alluaudite-like NaCo₃(HAsO₄)₂(AsO₄)
functional: r2SCAN+U
shortest H–O bond length: 1.08 angstrom
shortest As–O bond length: 1.67 angstrom
shortest Co–O bond length: 2.07 angstrom
shortest Na–O bond length: 2.32 angstrom

Zr₂Pd₂AlSb (I-42d)
functional: r2SCAN with spin–orbit coupling
magnitude of the valence-band spin splitting: 0.00 meV
conduction-band spin splitting Δc: 0.00 meV
conduction-band spin-splitting constant α: 0.12 eV Å

Ag₂ReCl₆ (R-3)
functional: r2SCAN+rVV10
mean force-constant self-term for Ag: 41 N/m
mean force-constant self-term for Re: 315 N/m
mean force-constant self-term for Cl: 96 N/m

MgNiCrO(PO₄)₂ (Pnma)
functional: HSE06
theoretical smallest valence-to-conduction band separation at the same k-point: 2.46 eV

BaNiScS₃ (Cmcm)
functional: r2SCAN
density of states at the Fermi level: 0.22 per eV per atom

RuIn₂ (P4/mmm)
functional: r2SCAN
lightness (L*): 62
color coordinate a*: 4
CIELAB b*: 3
metric chroma C*ab: 5

ZrRh₂Cu (P4/mmm), neutral V_Zr center, 32-atom cell, chemical potentials of the pure elements
functional: HSE06
remark: doubtful: it includes the strain energy of another functional's geometry
energy of formation: 5.92 eV

amorphous (PbO)₀.₅₅₁(Nb₂O₅)₀.₂₃₂(Bi₂O₃)₀.₂₁₇
functional: r2SCAN+rVV10
remark: a learned potential made the glass
300 K min. thermal conductivity (Cahill-Pohl): 0.44 W/(m·K)
Cahill-Pohl lower limit to the thermal conductivity at high T: 0.45 W/(m·K)
compressional wave velocity: 2.66 km s⁻¹
transverse sound speed cT: 1.44 km s⁻¹

Cu3Ga (I4/mmm)
functional: r2SCAN
G-modulus: 41 GPa
elastic modulus (E): 113 GPa

BaCaMnSe₃ (Cmcm)
functional: r2SCAN+rVV10
ΔE_hull: 24 meV/atom
crystal binding energy relative to isolated atoms: 4.55 eV per atom
calculated density: 4.72 g/cm^3

ZrTiMoLi (F-43m)
functional: r2SCAN+D3(BJ)-ATM
formation enthalpy: 0.13 eV per atom

1T-ZrS₂ (P-3m1), Liᵢ center
functional: HSE06
(0/+) level relative to the valence band maximum: 1.66 eV
(0/+) level's depth below the conduction band minimum: 0.02 eV

C₃₀H₃₄O₈ (C2)
functional: r2SCAN with spin–orbit coupling
magnitude of the valence-band spin splitting: 0.00 meV
conduction-band spin splitting Δc: 0.00 meV

La₃RhSn (Pnma), 119Sn Mössbauer spectrum
functional: r2SCAN
Sn Mössbauer shift δ (w.r.t. CaSnO₃ or SnO₂): 1.87 mm/s
tin quadrupole splitting Δ: 0.23 mm/s
main component Vzz of the EFG tensor at Sn: -2.44 ×10²¹ V/m²
(Vxx − Vyy)/Vzz at the Sn site: 0.92

ordered RuAsTe₀.₅Se₀.₅ (P-1)
functional: PBEsol
average volume per atom: 18.6 Å^3/atom

Ag₂GeS₃ (Cmc2₁), biaxially strained by +0.8% in the (100) plane
functional: evGW0@r2SCAN
theoretical Eg^dir: 1.906 eV
experiment: unstrained Ag2GeS3 (Cmc21): smallest direct gap 2.13 eV (powder, UV-vis diffuse reflectance)

Ca₃Al₂P₄ (C2/c), Ca_Al center, optimal growth conditions for forming the defect
functional: r2SCAN with HSE06 band edges
remark: further charges may be stable
formation energy (EF = Eg/2): 1.31 eV

ordered Cd₀.₇₅Zn₀.₂₅S (P-43m), (100) slab, outermost layer half a layer of Cd, subsurface 2 S
functional: r2SCAN
average surface stress (fxx + fyy)/2 (positive in tension): -0.2 N/m

C8H8Br2N2OSTe (P-1)
functional: r2SCAN+rVV10
average volume per atom: 12.6 Å^3/atom
experiment: volume 13.19 Å³/atom (173 K, diffraction)

TiSiAs (P4/nmm)
functional: r2SCAN
400–700 nm absorption cross section per volume of a sphere in water in the small-particle limit: 7.9 μm²/μm³
700–1350 nm absorption cross section per volume of a sphere in water in the small-particle limit: 5.8 μm²/μm³

delafossite CuGaO₂, V_O center, optimal growth conditions for forming the defect
functional: r2SCAN with HSE06 band edges
remark: further charges may be stable
energy of formation for net charge +2 with the electron chemical potential at the VBM: 2.20 eV
energy of formation for net charge +1 with the electron chemical potential at the VBM: 2.60 eV
energy of formation for net charge 0 with the electron chemical potential at the VBM: 3.30 eV

Cs2AgRhF6 (Fm-3m)
functional: BLYP
Voigt–Reuss–Hill shear modulus: 14.81 GPa
E_Hill: 39.61 GPa
elastic stiffness coefficient c11: 59.89 GPa
elastic stiffness coefficient c12: 30.83 GPa
elastic stiffness coefficient c44: 15.01 GPa

Al2O3, Ca migration by the vacancy mechanism, corundum, on Al's site, paired with a vacancy of Al, charge -4
functional: HSE06
remark: 2 of the search's elastic bands or relaxations gave no result, which could hide a lower path; The guest and the vacancy have formal charges of one sign, so they may repel, and be kept together only by the definition; this method missed its lab check
Em in the (0 0 1) plane: 2.51 eV

CaIn₂As (Amm2)
functional: r2SCAN+rVV10
mean net atomic charge of Ca from Bader analysis: 1.41 e
mean net atomic charge of In from Bader analysis: 0.01 e
mean net atomic charge of As from Bader analysis: -1.42 e

La₆MnBi₂ (P-62m)
functional: r2SCAN+rVV10
mean net atomic charge of La from Bader analysis: 0.87 e
mean net atomic charge of Mn from Bader analysis: -1.69 e
mean net atomic charge of Bi from Bader analysis: -1.76 e

PtGeS₄ (C2/m)
functional: r2SCAN+rVV10
ΔE_hull: 12 meV/atom
crystal binding energy relative to isolated atoms: 4.18 eV per atom
calculated density: 5.61 g/cm^3
SOC-corrected formation energy: -0.432 eV per atom

AgCdBi (C2/m), lattice parameters set to AgZnBi values
functional: AM05
density of electronic states g(E) within roughly 0.2 eV on either side of the Fermi level: 0.270 states/eV per atom

BaHf(BO3)2 (R-3c), Be on B's site
functional: r2SCAN with HSE06 band edges
remark: further charges may be stable
(-/0) level relative to the valence band maximum: 1.35 eV
(-/0) level's depth below the conduction band minimum: 5.24 eV

Sc₃GaO (Pm-3m), (100) slab
functional: PBEsol
surface energy γ: 1.34 J/m2

Co₂MnSn (Fm-3m)
functional: r2SCAN
relative volume increase due to zero-point motion: 0.51 % of volume
equilibrium volume at 300 K: 13.33 Å^3/atom
theoretical density at a temperature of 300 K: 9.08 g/cm^3
B_static: 167 GPa
bulk modulus B at 0 K: 162 GPa
bulk modulus B at 300 K: 157 GPa
experiment: volume 13.57 Å³/atom (diffraction)

α′-AlH₃, Ge_Al center (site 1 of 2), 1-in-18 replacement
functional: r2SCAN
theoretical widest gap in the density of states around EF: 2.409 eV
theoretical energy gap between occupied and unoccupied states: 0.000 eV
experiment: undoped AlH3 (R-3c): optical gap 3.72 eV (powder, UV-vis diffuse reflectance absorption edge)

monoclinic HfO₂ (P2₁/c), Nb_Hf-Fᵢ
functional: r2SCAN
remark: Nb_Hf–F_i can rearrange into a lower defect; the host may rearrange around F_i(0); F_i can rearrange into a lower defect
binding energy (> 0 is attractive) for Nb_Hf⁺ + Fᵢ⁰ -> (Nb_Hf–Fᵢ)⁺: 0.08 eV